DFT results

DFT-PBEsol gives As1 C1 Mg1 Sc2 in P4/mmm, tetragonal a c$_{33}$ of 211.1 GPa, a c$_{44}$ of 64.97 GPa, an intraband plasma frequency ω$_{p}$ (isotropic average) of 3.529 eV, an unscreened plasma energy in the basal plane of 3.348 eV, a c-axis Drude plasma frequency of 3.865 eV and a direction-averaged ρλ of 18.21 10⁻¹⁶ Ω m².
DFT-PBEsol predicts that B6 Mg1 Nb2 in P6/mmm, hexagonal has a c$_{33}$ of 463.9 GPa, a c$_{44}$ of 234.4 GPa, a VRH Poisson's ratio of 0.144, a longitudinal wave velocity of the polycrystalline aggregate of 10.08 km s⁻¹, a shear sound speed (polycrystalline) of 6.501 km s⁻¹ and an elastic Debye temperature θ$_{D}$ of 1019 K.
DFT-PBEsol predicts that Hg4SSe2Te in P4/mmm has a c$_{33}$ of 106.8 GPa, a c$_{44}$ of 16.51 GPa, a VRH Poisson's ratio of 0.358, a longitudinal wave velocity of the polycrystalline aggregate of 3.058 km s⁻¹, a shear sound speed (polycrystalline) of 1.438 km s⁻¹ and an elastic Debye temperature θ$_{D}$ of 168.1 K.
LAK gives half-Heusler ZrCoSb a c$_{33}$ of 276 GPa, a c$_{44}$ of 68.4 GPa and a c$_{66}$ of 68.4 GPa.
revTPSS predicts that hexagonal La$_{2}$O$_{3}$ in P-3m1, trigonal has a c$_{33}$ of 125 GPa, a c$_{44}$ of 65.8 GPa and a c$_{66}$ of 42.6 GPa.
DFT (LDA) predicts that Cl3 In1 K1 in R-3, rhombohedral has a c$_{33}$ of 19.15 GPa, a c$_{44}$ of 3.75 GPa, a VRH Poisson's ratio of 0.415, a longitudinal wave velocity of the polycrystalline aggregate of 3.051 km s⁻¹, a shear sound speed (polycrystalline) of 1.164 km s⁻¹ and an elastic Debye temperature θ$_{D}$ of 128.9 K.
When VN (Fm-3m) is measured, the C44 is 133 GPa (film, line-focus acoustic microscopy). revPBE predicts that rock-salt VN in Fm-3m has a c$_{33}$ of 525 GPa, a c$_{44}$ of 123 GPa and a c$_{66}$ of 123 GPa.
BEEF-vdW predicts that rock-salt YbS in Fm-3m, cubic has a c$_{33}$ of 139 GPa, a c$_{44}$ of 36.1 GPa and a c$_{66}$ of 36.1 GPa.
Experiment gives B (phase not stated) at ambient pressure a Poisson's ratio of 0.21 (fiber), a longitudinal speed of sound of 14.2 km/s (ceramic, ultrasonic velocity), a transverse speed of sound of 9 km/s and a Debye temperature of 1220 K (calorimetric, fit at T near theta/2). DFT-PBEsol gives alpha-B in R-3m (at 5 GPa) a c$_{33}$ of 641.8 GPa, a c$_{44}$ of 209.1 GPa, a VRH Poisson's ratio of 0.155, a longitudinal wave velocity of the polycrystalline aggregate of 14.26 km s⁻¹, a shear sound speed (polycrystalline) of 9.113 km s⁻¹ and an elastic Debye temperature θ$_{D}$ of 1558 K.
In the lab, HgSe (F-43m) shows a C44 of 22 GPa (single crystal, 298 K). revPBE+D3 gives zinc-blende HgSe in F-43m a c$_{33}$ of 55.8 GPa, a c$_{44}$ of 17.7 GPa and a c$_{66}$ of 17.7 GPa.
DFT-HSE06 predicts that Ag2 C1 Ta2 in R-3m, rhombohedral has a c$_{33}$ of 200.5 GPa, a c$_{44}$ of 44.22 GPa, a VRH Poisson's ratio of 0.381, a longitudinal wave velocity of the polycrystalline aggregate of 4.011 km s⁻¹, a shear sound speed (polycrystalline) of 1.759 km s⁻¹ and an elastic Debye temperature θ$_{D}$ of 236.7 K.
Experimentally, NaCl (Fm-3m) has a C44 of 12.65 GPa (NaCl structure, single crystal, 298 K, adiabatic, ultrasonic) and a C66 of 12.8 GPa (single crystal). DFT (LDA) gives rock-salt NaCl in Fm-3m, cubic a c$_{33}$ of 70.5 GPa, a c$_{44}$ of 12.9 GPa and a c$_{66}$ of 12.9 GPa.
DFT-HSE06 predicts that As1 Ba4 Br1 Te2 in I4/mmm, tetragonal (lattice fixed to that of Ba$_{4}$SbTe$_{2}$Br) has a c$_{33}$ of 45.60 GPa, a c$_{44}$ of 12.07 GPa, a VRH Poisson's ratio of 0.234, a longitudinal wave velocity of the polycrystalline aggregate of 3.096 km s⁻¹, a shear sound speed (polycrystalline) of 1.825 km s⁻¹ and an elastic Debye temperature θ$_{D}$ of 171.8 K.
r2SCAN0 gives scheelite LiLuF$_{4}$ a c$_{33}$ of 190 GPa, a c$_{44}$ of 45.5 GPa and a c$_{66}$ of 24.5 GPa.
DFT-PBEsol predicts that Al1 Au6 Pd1 in I4/mmm, tetragonal has a c$_{33}$ of 198.1 GPa, a c$_{44}$ of 42.41 GPa, a VRH Poisson's ratio of 0.406, a longitudinal wave velocity of the polycrystalline aggregate of 3.616 km s⁻¹, a shear sound speed (polycrystalline) of 1.441 km s⁻¹ and an elastic Debye temperature θ$_{D}$ of 191.5 K.
DFT-PBEsol gives As1 F5 Fr2 O1 in I4mm, tetragonal a c$_{33}$ of 24.17 GPa, a c$_{44}$ of 5.86 GPa, a VRH Poisson's ratio of 0.348, a longitudinal wave velocity of the polycrystalline aggregate of 2.113 km s⁻¹, a shear sound speed (polycrystalline) of 1.020 km s⁻¹ and an elastic Debye temperature θ$_{D}$ of 122.8 K.